{"compound": "Mg₂Al₂Se₃S₂", "space_group": "P-3m1, trigonal", "method": "HSE06 hybrid DFT", "computed least direct gap [eV]": 2.34}
{"compound": "KCaZnBr₅", "space_group": "C2/c, monoclinic", "method": "HSE06 hybrid DFT", "computed least direct gap [eV]": 5.08, "computed band gap with spin-orbit coupling [eV]": 4.96, "computed least direct gap with spin-orbit coupling [eV]": 4.96}
{"compound": "Hf₂ON₂", "space_group": "P1, triclinic", "method": "HSE06 hybrid DFT", "computed least direct gap [eV]": 3.28, "computed band gap with spin-orbit coupling [eV]": 3.15, "computed least direct gap with spin-orbit coupling [eV]": 3.28}
{"compound": "NiIrSe6", "space_group": "P-1", "method": "HSE06 hybrid DFT", "computed least direct gap [eV]": 1.08, "computed band gap with spin-orbit coupling [eV]": 0.88}
{"compound": "beta-NaFeO2-type MgSiN₂", "method": "HSE06 hybrid DFT", "computed least direct gap [eV]": 6.01, "experimental value": "MgSiN2 (Pna21): smallest direct gap 6.35 eV (film, optical transmittance)"}
{"compound": "Ni2Ge3O8", "space_group": "C2/m", "method": "r2SCAN+U", "computed least direct gap [eV]": 3.07}
{"compound": "K₂Cu₂TeO₆", "space_group": "C2/m, monoclinic", "method": "HSE06 hybrid DFT", "computed least direct gap [eV]": 3.91, "computed band gap with spin-orbit coupling [eV]": 3.86}
{"compound": "CdBeSe₂", "space_group": "Pna2₁, orthorhombic", "method": "HSE06 hybrid DFT", "computed least direct gap [eV]": 2.86}
{"compound": "Ba₂CaB₆O₁₂", "space_group": "R-3c, rhombohedral", "method": "HSE06 hybrid DFT", "computed least direct gap [eV]": 6.91, "computed band gap with spin-orbit coupling [eV]": 6.77, "experimental value": "Ba2CaB6O12 (R-3): optical gap 6.97 eV (single crystal, UV transmission cutoff)"}
{"compound": "wurtz-stannite Cu₂MgSiS₄", "system": "r2SCAN-optimized structure", "method": "HISS", "computed least direct gap [eV]": 3.68, "experimental value": "band gap 3.2 eV (orthorhombic)"}
{"compound": "Mg₂ScTaO₆", "space_group": "R3, rhombohedral", "method": "HSE06 hybrid DFT", "computed least direct gap [eV]": 6.25, "computed band gap with spin-orbit coupling [eV]": 6.00, "computed least direct gap with spin-orbit coupling [eV]": 6.16}
{"compound": "Ag₂SiO₃", "space_group": "Cmc2₁, orthorhombic", "method": "HSE06 hybrid DFT", "computed least direct gap [eV]": 2.22}
{"compound": "Ti₃NbV₂(PO₄)₆", "space_group": "R3, rhombohedral", "method": "HSE06 hybrid DFT", "computed least direct gap [eV]": 1.28}
{"compound": "YPSe₄", "space_group": "P-1, triclinic", "method": "HSE06 hybrid DFT", "computed least direct gap [eV]": 2.06}
{"compound": "CuAl₅S₈", "space_group": "F-43m, cubic", "method": "HSE06 hybrid DFT", "computed least direct gap [eV]": 2.51}
{"compound": "C₂₂H₁₂Cl₂", "space_group": "P2₁/c, monoclinic", "method": "HSE06 hybrid DFT", "computed least direct gap [eV]": 1.06, "computed band gap with spin-orbit coupling [eV]": 1.06}
{"compound": "Y₅Tc₂O₁₂", "space_group": "C2/m, monoclinic", "method": "HSE06 hybrid DFT", "computed least direct gap [eV]": 1.32}
{"compound": "Y₄Al₂O₉", "space_group": "P2₁/c, monoclinic", "method": "HSE06 hybrid DFT", "computed least direct gap [eV]": 6.22, "computed band gap with spin-orbit coupling [eV]": 6.13}
{"compound": "PF3", "space_group": "R-3", "method": "HSE06+D3", "computed least direct gap [eV]": 7.10, "density [g/cm³]": 1.95, "energy above competing phases [meV/atom]": 35}
{"compound": "CaCr₃(P₂O₇)₂", "space_group": "P2₁/c, monoclinic", "method": "HSE06 hybrid DFT", "computed least direct gap [eV]": 3.63}
{"compound": "CsSr₂Cr₂F₁₁", "space_group": "I4/mmm, tetragonal", "method": "HSE06 hybrid DFT", "computed least direct gap [eV]": 5.98}
{"compound": "SiAsS3", "space_group": "C2/m", "method": "HSE06 hybrid DFT", "computed least direct gap [eV]": 2.44, "computed band gap with spin-orbit coupling [eV]": 2.36}
{"compound": "K₂PuOs₃O₁₂", "space_group": "C2, monoclinic", "method": "HSE06 hybrid DFT", "computed least direct gap [eV]": 0.60}
{"compound": "Ba3MgMo2O9", "space_group": "C2", "method": "r2SCAN+U", "computed least direct gap [eV]": 0.88}
{"compound": "Cu₂GeO₃", "space_group": "Imm2, orthorhombic", "method": "HSE06 hybrid DFT", "computed least direct gap [eV]": 1.44, "computed band gap with spin-orbit coupling [eV]": 1.30, "computed least direct gap with spin-orbit coupling [eV]": 1.42}
{"compound": "BaYAgSe₃", "space_group": "P2₁/m, monoclinic", "method": "r2SCAN+rVV10", "computed least direct gap [eV]": 1.30}
{"compound": "Ba₄LuSbO₈", "space_group": "Cmmm, orthorhombic", "method": "HSE06 hybrid DFT", "computed least direct gap [eV]": 4.85, "computed band gap with spin-orbit coupling [eV]": 4.60, "computed least direct gap with spin-orbit coupling [eV]": 4.82}
{"compound": "GaIBr", "space_group": "P1, triclinic", "method": "HSE06 hybrid DFT", "computed least direct gap [eV]": 2.91, "computed band gap with spin-orbit coupling [eV]": 2.68, "computed least direct gap with spin-orbit coupling [eV]": 2.71}
{"compound": "Li5Cr2O8", "space_group": "P-1", "method": "HSE06 hybrid DFT", "computed least direct gap [eV]": 0.47}
{"compound": "Tl₃Nd₂PmSe₆", "space_group": "C2/m, monoclinic", "method": "r2SCAN+rVV10", "remark": "4f levels left out", "computed least direct gap [eV]": 2.08, "computed band gap with spin-orbit coupling [eV]": 1.30, "computed least direct gap with spin-orbit coupling [eV]": 1.90}
{"compound": "PbSCl", "space_group": "C2/m, monoclinic", "method": "HSE06 hybrid DFT", "computed least direct gap [eV]": 2.20, "computed band gap with spin-orbit coupling [eV]": 1.90, "computed least direct gap with spin-orbit coupling [eV]": 1.95}
{"compound": "LiCaLuMg3N4", "space_group": "Pc", "method": "HSE06 hybrid DFT", "computed least direct gap [eV]": 3.47, "computed band gap with spin-orbit coupling [eV]": 3.46}